Calculated properties

Mg2RhPt5 in Pbam was studied in r2SCAN, where its total DOS at the Fermi energy calculated with SOC equals 0.81 per eV per atom and its spin-orbit-corrected cohesive energy E_coh equals 4.85 eV atom⁻¹.
Within r2SCAN, SrNpVO6 in P312 is found to have an energy above hull (E_hull) of 124 meV atom⁻¹, a cohesive energy per atom of 6.12 eV atom⁻¹, a mass per unit volume of 5.99 g/cm3 and an E_form (SOC) of -3.051 eV atom⁻¹.
Within r2SCAN, Ag4SF3 in P2/c is found to have a 4d-projected local density of states at the Fermi level per eV per silver atom of 0.37, a 3p-projected local density of states at the Fermi level per eV per sulfur atom of 1.52 and a 2p-projected local density of states at the Fermi level per eV per fluorine atom of 0.12.
Within r2SCAN, Rh2In2Sn in P4/mbm is found to have a 4d-projected local density of states at the Fermi level per eV per rhodium atom of 0.50, a 5s-projected local density of states at the Fermi level per eV per indium atom of 0.036, a 5p-projected local density of states at the Fermi level per eV per indium atom of 0.23, a 5s-projected local density of states at the Fermi level per eV per tin atom of 0.049 and a 5p-projected local density of states at the Fermi level per eV per tin atom of 0.38.
Iridium-193 Mössbauer spectra of Ca3Ir4In7 in C2/m was studied in r2SCAN, where its average Mössbauer isomer shift (IS) referenced to iridium metal equals 0.29 mm/s.
R-3m NaErS2(0001) on P4/nmm PbClF(001), fit 2 was studied in r2SCAN+rVV10 with HSE06 band edges (remark: 4f levels left out), where its VBM of NaErS2 relative to PbClF equals 3.87 eV and its CBM of NaErS2 relative to PbClF equals 2.72 eV.
Within r2SCAN+U, LiMn16O32 in Pm (remark: the magnetic order is undecided) is found to have a magnetic moment of 0.0 μB/atom.
SmAlO3 in Pnma was studied in r2SCAN, where its compression modulus equals 200 GPa. As measured, it has a bulk modulus of 198 GPa (orthorhombic perovskite, Brillouin scattering).
CuSn4 in Ccce was studied in optB88-vdW (remark: doubtful: it includes the strain energy of another functional's geometry), where its formation energy per atom equals 0.0 eV atom⁻¹.
Within PBEsol+SOC, Ag3CeBi2 in P-3m1 is found to have a magnetic moment of 0.2 μB/atom.
Cu3GeSe4 in I-42m was studied in r2SCAN with the coupling to phonons, where its r2SCAN Sommerfeld coefficient equals 13.48 mJ/(mol K²).
Within r2SCAN+rVV10, Ba16Sn7CS32 in P1 is found to have a formation energy per atom of -1.6 eV atom⁻¹.
Within r2SCAN+rVV10, Bi2Sn3S8 in C2/m is found to have an average Bader volume of Bi of 25.2 Å³, an average Bader volume of Sn of 16.9 Å³ and an average Bader volume of S of 30.0 Å³.
A neutral Te-on-S antisite (site 1 of 2) in Mo3S3SeTe2 in Cm (36-atom cell, from the pure elements) was studied in HSE06+D3(BJ) (remark: doubtful: it includes the strain energy of another functional's geometry), where its defect formation energy equals 0.9 eV.
Within HSE06, a (001)-oriented Tl2HfSe3 surface in P21/m (terminated by a half-occupied layer of Tl, with Se beneath, from the bulk band edges) is found to have an E_vac − E_CBM of 3.0 eV.
BaAgGa3 in I4mm was studied in r2SCAN (remark: metallic, and in good metals electrons carry most of the heat), where its κe at 300 K (Wiedemann–Franz, PBEsol) equals 32 W/m·K, its B/G equals 1.90, its vl equals 3.75 km/s, its transverse sound velocity equals 2.08 km/s, its average acoustic velocity equals 2.32 km/s, its TD equals 243 K and its minimal lattice thermal conductivity (k_min) equals 0.55 W/m·K.
Within r2SCAN, NaCl-type NaH is found to have an elastic shear modulus of 22 GPa and a Young modulus of 50 GPa.
Within r2SCAN, YRu2Zn2B in P4/mmm is found to have an ε″ (interband, 3 eV) of 12 and an ε″ (interband, 5 eV) of 5.3.
BaCoGe2 in Cmcm was studied in r2SCAN, where its compression modulus equals 57 GPa.
MnCu2Au2 in C2/m was studied in r2SCAN, where its volume per atom equals 15 Å3/atom.
a (111)-oriented LaYO3 surface in Ibca was studied in r2SCAN, where its surface ionization potential equals 5.1 eV.
Within Boltzmann equation in r2SCAN, MgBeSe2 in I-42d (temperature: 300, grain: 20) is found to have an average κL at 300 K (BTE, r2SCAN) of 18.96 W/m·K, a lowest principal lattice thermal conductivity at 300 K from the phonon Boltzmann equation with r2SCAN force constants of 17.26 W/m·K, a max-to-min anisotropy ratio of the phonon thermal conductivity at 300 K from r²SCAN BTE calculations of 1.15, an average frequency-normalised phonon linewidth at 300 K (Boltzmann transport, r2SCAN) of 0.62 %, a wave-like tunneling fraction of the lattice thermal conductivity at 300 K from the Boltzmann transport equation with r2SCAN of 0.80 % and an average lattice thermal conductivity at 300 K for a grain size of 20 nm (r2SCAN) of 4.2 W/m·K.
Within r2SCAN, the (101) surface of Ge3Si in P-4m2 (ending in 2 Ge over GeSi) is found to have a work function φ of 4.9 eV.
Within r2SCAN, LiCa3GaAs2S2 in P2/m is found to have a compression modulus of 57 GPa.
CdZn4Se3Te2 in Cm (-0.8% biaxial strain in the (001) plane) was studied in r2SCAN, where its calculated minimum direct band gap equals 1.241 eV.
Within r2SCAN, a dilute zirconium-on-scandium substitution in Sc3S4 in C2/m is found to have a ΔH_sol at saturation of 0.17 eV and a volume change of the host lattice of -1.0 Å³ per solute atom.
Y5ZrPt6 in Immm was studied in r2SCAN, where its energy width ΔE of the hyperbolic window equals 0.00 eV and its average interband ε₂ between 800 and 2500 nm equals 18.
Within r2SCAN, ZrPdCuAl in P-6m2 is found to have a real part of the dielectric function at 633 nm of 6.7 and an ε″(633 nm) of 18.
ZnGa2GeN4 in Pc was studied in r2SCAN, where its mass per unit volume equals 6.10 g/cm3 and its cohesive energy per atom equals 4.27 eV atom⁻¹.
La2H4S in R-3m (at a temperature of 300 K) was studied in r2SCAN, where its 50% quantile of the κL-weighted phonon frequency distribution for a 100 nm grain size equals 103 cm⁻¹ and its 90% quantile of the κL-weighted phonon frequency distribution for a 100 nm grain size equals 163 cm⁻¹.
Within N12-SX, SrMoF6 in P312 (under biaxial strain of +1.6% in the (11-20) plane) is found to have a maximum spin magnetic moment on a single atom of 1.722 Bohr magnetons.
Within r2SCAN, YHf2Ga9 in P4/mmm is found to have a worst-axis ρ0λ of 13.9 ×10⁻¹⁶ Ω m².